ThH2Cl2 (space group R-3m, No. 166) by r2SCAN+rVV10 => electron effective mass for density of states calculations 5.4 m0, effective conduction band density of states (300 K) 3.2e+20 per cm³, energy of the next conduction band above the lowest one 0.00 eV, hole eff. mass 1.2 m0, hole DOS effective mass 3.7 m0, hole effective density of states (Nv) at 300 K 1.8e+20 per cm³
Ca2PtZn4Ge3 (space group P-4m2, No. 115) by DFT (r2SCAN) => 5d-projected electron count per Pt site in the occupied bands 9.3, band center ε_5d − EF of occupied Pt states -3.06 eV, 3d-projected electron count per Zn site in the occupied bands 10, band center ε_3d − EF of occupied Zn states -7.64 eV, 4s-projected electron count per Ge site in the occupied bands 1.7, band center ε_4s − EF of occupied Ge states -8.84 eV
Mo2Pd3Pt2 (space group C2/m, No. 12) by DFT (r2SCAN) => lightness in the CIE L*a*b* color space 85, a* 0.00, colour coordinate b* 0.00, metric chroma C*ab 0.00
CdMnTe2 (space group R3m, No. 160) by hybrid DFT (HSE06) => computed lowest direct bandgap 2.27 eV, computed electronic band gap Eg with SOC included 2.11 eV [experiment: CdMnTe2 (alloy, F-43m): band gap = 2.2 eV (293 K, optical absorption edge)]
Hf2ZrNi2Pd2As4 (space group Pm, No. 6) by DFT (r2SCAN) => Fermi-level DOS projected onto Hf 5d orbitals (per eV per Hf atom) 0.15, Fermi-level DOS projected onto Zr 4d orbitals (per eV per Zr atom) 0.18, Fermi-level DOS projected onto Ni 3d orbitals (per eV per Ni atom) 0.15, Fermi-level DOS projected onto Pd 4d orbitals (per eV per Pd atom) 0.054, Fermi-level DOS projected onto As 4s orbitals (per eV per As atom) 0.004, Fermi-level DOS projected onto As 4p orbitals (per eV per As atom) 0.059
NpP2S6 (space group P4_2/m, No. 84) by r2SCAN+rVV10 => average electron effective mass 6.50 m0
Cs2Sc2Bi2S (space group I4/mmm, No. 139) by hybrid DFT (HSE06) => computed band gap 0.00 eV
NbCuGa2 (space group P4/mmm, No. 123) by DFT (r2SCAN) => elastic constant C11 252 GPa, elastic constant C12 96.5 GPa, elastic constant C13 101 GPa, elastic constant C33 264 GPa, elastic constant C44 86.2 GPa, elastic constant C66 99.6 GPa
YNiSn (space group P-62m, No. 189) by DFT (r2SCAN) => R(450 nm) 47 %, R(550 nm) 46 %, R(633 nm) 57 %, R(650 nm) 58 %
double perovskite La2MgRhO6 by DFT (r2SCAN) => mean combined spin moment of each Rh atom and the polarization it induces 1 μB
YMg2Pd4Sn (space group R-3m, No. 166) by DFT (r2SCAN) => ε2^inter(3 eV) 11, ε2^inter(5 eV) 6.0
Hf6Al6N (space group Fd-3m, No. 227) by DFT (r2SCAN) => DOS(EF) 0.46 per eV per atom